{"formula": "PbNbS2", "sg": "P-6m2", "xc": "DFT (PBEsol)", "logarithmic mean energy of the phonons that couple, with spin-orbit coupling [meV]": 12.1, "London penetration depth without defects, with spin-orbit coupling [nm]": 57, "coherence length without defects, with spin-orbit coupling [nm]": 1377, "product of λ and the phonons' mean square energy, with spin-orbit coupling [meV²]": 195}
{"formula": "CaIr2P2", "sg": "P3121", "xc": "DFT (PBE)", "energy of formation [eV/atom]": -0.91}
{"formula": "2H-BaNiO3", "xc": "DFT (r2SCAN)", "net moment [μB/atom]": 0.00}
{"formula": "Cs2KTiF6", "sg": "Fm-3m", "xc": "DFT (r2SCAN)", "volume [Å³/atom]": 18.8, "experimental value": "volume = 18.93 Å³/atom (diffraction)"}
{"formula": "Lu5YNiCu3", "sg": "P4mm", "xc": "DFT (r2SCAN)", "energy of formation [eV/atom]": -0.23}
{"formula": "Tl2ReBr6", "sg": "Fm-3m", "xc": "DFT (r2SCAN)", "density [g/cm³]": 6.36, "energy above competing phases [meV/atom]": -69, "cohesive energy [eV/atom]": 2.94}
{"formula": "MoSeTe", "sg": "R3m", "xc": "DFT (LDA)", "energy of formation [eV/atom]": -0.50}
{"formula": "Ta2BBr2", "sg": "P-3m1", "xc": "r2SCAN+rVV10", "spin polarisation of the current, negative for the minority spin [%]": 0.0, "root-mean-square Fermi velocity [10⁵ m/s]": 7.68, "lowest plasma frequency of any direction [eV]": 0.58, "resistivity times mean free path [10⁻¹⁶ Ω m²]": 24.2, "resistivity times mean free path, along the best axis [10⁻¹⁶ Ω m²]": 16.2, "highest plasma frequency of any direction [eV]": 4.83}